First-principles data

At the r²SCAN with spin–orbit coupling level, Ga$_{2}$O$_{7}$Si$_{2}$ (P2$_{1}$/c, No. 14) shows a r²SCAN energy gap with spin-orbit interaction of 4.62 eV. At the r²SCAN with spin–orbit coupling level, O$_{9}$RuS$_{3}$ (Cc, No. 9) shows a r²SCAN energy gap with spin-orbit interaction of 1.59 eV. According to r²SCAN with spin–orbit coupling, ordered W$_{0.5}$Mo$_{0.5}$Se$_{2}$ (P$\bar{6}$m2, No. 187) has a r²SCAN energy gap with spin-orbit interaction of 0.98 eV. Measurements on W0.5Mo0.5Se2 (monolayer, P63/mmc) find an optical gap of 1.65 eV (monolayer, 12 K, photoluminescence). According to r²SCAN with spin–orbit coupling, GaO$_{3}$Sb (Cc, No. 9) has a r²SCAN energy gap with spin-orbit interaction of 2.67 eV. At the r²SCAN with spin–orbit coupling level, Ca5P8 (C2/m) shows a r²SCAN energy gap with spin-orbit interaction of 1.41 eV. According to r²SCAN with spin–orbit coupling, C15H15N3O5Zn (P-1) has a r²SCAN energy gap with spin-orbit interaction of 3.10 eV. At the r²SCAN with spin–orbit coupling level, O$_{5}$PV (C2/c, No. 15) shows a r²SCAN energy gap with spin-orbit interaction of 1.48 eV. According to r²SCAN with spin–orbit coupling, Li$_{3}$Te$_{3}$Y (R$\bar{3}$, No. 148) has a r²SCAN energy gap with spin-orbit interaction of 1.93 eV. At the r²SCAN with spin–orbit coupling level, K2CaPuO6 (Fm-3m) shows a r²SCAN energy gap with spin-orbit interaction of 0.37 eV. According to r²SCAN with spin–orbit coupling, HgNa$_{2}$Sb$_{2}$Sr (Pmc2$_{1}$, No. 26) has a r²SCAN energy gap with spin-orbit interaction of 0.00 eV. At the r²SCAN with spin–orbit coupling level, AsKO$_{6}$Te (P312, No. 149) shows a r²SCAN energy gap with spin-orbit interaction of 3.78 eV. According to r²SCAN with spin–orbit coupling, C$_{12}$H$_{10}$ClF$_{3}$O$_{3}$ (P$\bar{1}$, No. 2) has a r²SCAN energy gap with spin-orbit interaction of 3.07 eV.